Compound, Space group, System, Method, Remark, Result, expt.
orthorhombic InVO₄, -, -, DFT-PBE, -, aggregate shear modulus 40.5 GPa; E_iso 104 GPa; isotropic Poisson's ratio 0.279; C11 190 GPa; C12 61.3 GPa; C13 65.7 GPa, -
ZrNbNi2Ge4, P4mm, -, DFT (r2SCAN), -, V_zz at the Zr nucleus -1.34 ×10²¹ V/m²; asymmetry parameter of the electric field gradient at Zr 0.00; unsigned quadrupole coupling constant (QCC) of Zr 5.71 MHz; Zr NQR frequency ν_NQR (highest line) 1.71 MHz; V_zz at the Nb nucleus -4.61 ×10²¹ V/m²; asymmetry parameter of the electric field gradient at Nb 0.00, -
Ta2MoSe4Te2, P3m1, +1.5% biaxial strain in the (0001) plane, DFT (LDA), -, "near-Fermi-level density of states (DOS, window half-width ≈ 0.2 eV) 0.643 states/eV per atom", -
Rb3Cu2HgF9, C2, -, r²SCAN+U, -, minimum Cu–F interatomic distance 1.89 Å; minimum Hg–F interatomic distance 2.23 Å; minimum Rb–F interatomic distance 2.84 Å, -
rhombohedral BiInS₂, R3̄m, -, hybrid DFT (HSE06), -, calculated bandgap energy 0.0 eV, -
orthorhombic Y₂Cu₂O₅, Pnma, -, DFT (r2SCAN), -, convex hull distance ΔE_hull 47 meV atom⁻¹; cohesive energy per atom 5.81 eV per atom; D_calc 5.17 g/cm³, -
hexagonal Zr₃Ni₂AuAl₃, P6̄2m, -, DFT (r2SCAN), -, bulk elastic modulus 144 GPa, -
amorphous Fe46Ni38Hf16, -, -, DFT (r2SCAN), a learned potential made the glass, material density 9.85 g/cm³, -
CuSbS, Pmn21, -, DFT (r2SCAN), -, absorption cross section per unit volume of a small sphere in water from 400 to 700 nm 18 μm²/μm³; absorption cross section per unit volume of a small sphere in water from 700 to 1350 nm 5.5 μm²/μm³, -
InTi3Se6, R-3, -, DFT (r2SCAN), -, ρ (I ∥ a) at room temperature 89 uOhm cm; ρ_c(300 K) 940 uOhm cm, -
SrRh4As3, P4/mmm, -, DFT (r2SCAN), -, minimum Rh–As interatomic distance 2.42 Å; minimum Sr–As interatomic distance 3.30 Å, -
tetragonal Sc₂MoRh₅B₂, P4/mbm, -, DFT (r2SCAN), -, formation enthalpy -0.7 eV per atom, -
orthorhombic LaIrC₂, Cmcm, -, PET-OMat-S (machine-learned potential), -, formation enthalpy -0.3 eV per atom, -
cubic Ag₂ZnCl₄, Fd3̄m, -, "a hybrid's calculation of manganese's light (HSE06 ΔSCF on r²SCAN+U's structure, scaled to measurement)", -, E_em(Mn²⁺) 2.36 eV, -
Pnma Co2Si(100) on I-42d AgGaTe2(110), -, -, r²SCAN+rVV10, this method failed a lab check: work of separation, interface separation energy 2.24 J/m2, -
orthorhombic Mg₃Pd₂Al₉, Immm, -, DFT (r2SCAN), -, interband part of Im ε(ω) at a photon energy of 0.5 eV 64; interband part of Im ε(ω) at a photon energy of 0.75 eV 50; interband part of Im ε(ω) at a photon energy of 1 eV 39; interband part of Im ε(ω) at a photon energy of 1.25 eV 38; interband part of Im ε(ω) at a photon energy of 1.5 eV 44; interband part of Im ε(ω) at a photon energy of 2 eV 37, -
monoclinic Sr₁₆PdSn₇O₃₂, P2/m, -, r²SCANh, -, D_calc 5.78 g/cm³, -
VO(PO4), P4/n, holes, r²SCAN + spin-orbit coupling, -, thermoelectric power (TEP) at 900 K with doping of 1e+18 per cubic centimetre 766 μV/K; thermoelectric power (TEP) at 900 K with doping of 1e+19 per cubic centimetre 568 μV/K; thermoelectric power (TEP) at 900 K with doping of 1e+20 per cubic centimetre 371 μV/K; thermoelectric power (TEP) at 900 K with doping of 1e+21 per cubic centimetre 187 μV/K, -
triclinic Rb₄Fe₂S₅, P1̄, -, hybrid DFT (HSE06), -, ion-clamped dielectric constant 3.96; real part of the refractive index 1.99; optical anisotropy Δn 0.294; R (below E_g) 0.110; electronic polarizability 36.8 Å³ per formula unit, -
kesterite Cu₂ZnSnSe₄, I4̄, substitutional antimony on the tin site (SbSn), r²SCAN with HSE06 band edges, -, zero-phonon line for hole capture in charge state 0 0.50 eV; Franck–Condon shift for hole capture at charge 0 0.08 eV; emission peak energy for radiative hole capture in charge state 0 0.42 eV; full width at half maximum of the emission band at room temperature for hole capture at charge 0 0.15 eV, -
rhombohedral LiThNTe, R3̄m, -, DFT-PBEsol, -, hole effective mass (harmonic mean over directions) 0.581 m₀; G_H 39.90 GPa; VRH Young's modulus 101.0 GPa; C11 129.7 GPa; C12 57.62 GPa, -
Y2Ni3GaGe4, P-4m2, -, DFT (r2SCAN), -, bulk resistivity times mean free path along the axis where the product is largest 30.6 ×10⁻¹⁶ Ω m², -
Sr2Pa(SH)S4, Cmc21, -, DFT (r2SCAN), -, electron mass parallel to the a-axis 5.4 m₀; electron effective mass along c 12 m₀, -
Tl3BSe3, P21/m, "Tl vacancy, site 2e at 0.19 0.25 0.02", hybrid DFT (HSE06), -, acceptor level (0/−) above E_v 0.00 eV; acceptor level (0/−) below E_c 1.23 eV, -
Ag3Te2, P-421m, "(001) surface, 15.4 Å film", r²SCAN+SOC, -, "near-Fermi-level density of states (DOS, window half-width ≈ 0.2 eV) 0.640 states/eV per atom", -
orthorhombic CeI₃Br, Cmcm, -, r²SCAN+rVV10, -, V_zz at the Br nucleus 6.05 ×10²¹ V/m²; asymmetry parameter of the electric field gradient at Br 0.16; unsigned quadrupole coupling constant (QCC) of Br 45.2 MHz; Br NQR frequency ν_NQR (highest line) 22.7 MHz, -
kappa-Al₂O₃, -, -, DFT (r2SCAN), -, formation enthalpy -3.3 eV per atom, "formation enthalpy = -1662.3 kJ/mol (κ, 298.15 K)"
YNi5P3, Cmcm, -, DFT (r2SCAN), -, yttrium 4d occupation number per atom 2.2; centre of gravity of the occupied Y 4d states with respect to the Fermi energy -3.30 eV; nickel 3d occupation number per atom 8.8; centre of gravity of the occupied Ni 3d states with respect to the Fermi energy -2.58 eV; phosphorus 3p occupation number per atom 3.9; centre of gravity of the occupied P 3p states with respect to the Fermi energy -5.40 eV, -
monoclinic AgNiCoO₄, P2/c, -, hybrid DFT (HSE06), -, calculated bandgap energy 1.9 eV, -
monoclinic Hf₂Ti₃Ge₄(0 1 0), P2₁/c, 10.3 Å film, hybrid DFT (HSE06), -, "near-Fermi-level density of states (DOS, window half-width ≈ 0.2 eV) 0.488 states/eV per atom", -
monoclinic Rb₃LaAc₂S₆, C2/m, -, r²SCAN+rVV10, -, rubidium 4p occupation number per atom 6.0; Rb 4p-band center vs. VBM (occupied states) -9.66 eV; lanthanum 5d occupation number per atom 1.7; lanthanum 4f occupation number per atom 0.2; La 4f-band center vs. VBM (occupied states) -0.43 eV; actinium 6d occupation number per atom 1.8, -
rhombohedral SrC₂O₂N₂, R3c, "oxygen monovacancy (VO), site 18b at 0.17 0.42 0.54, in equilibrium with the phases into which the crystal would decompose", r²SCAN with HSE06 band edges, further charges may be stable, formation energy for E_F in the middle of the band gap 1.98 eV, -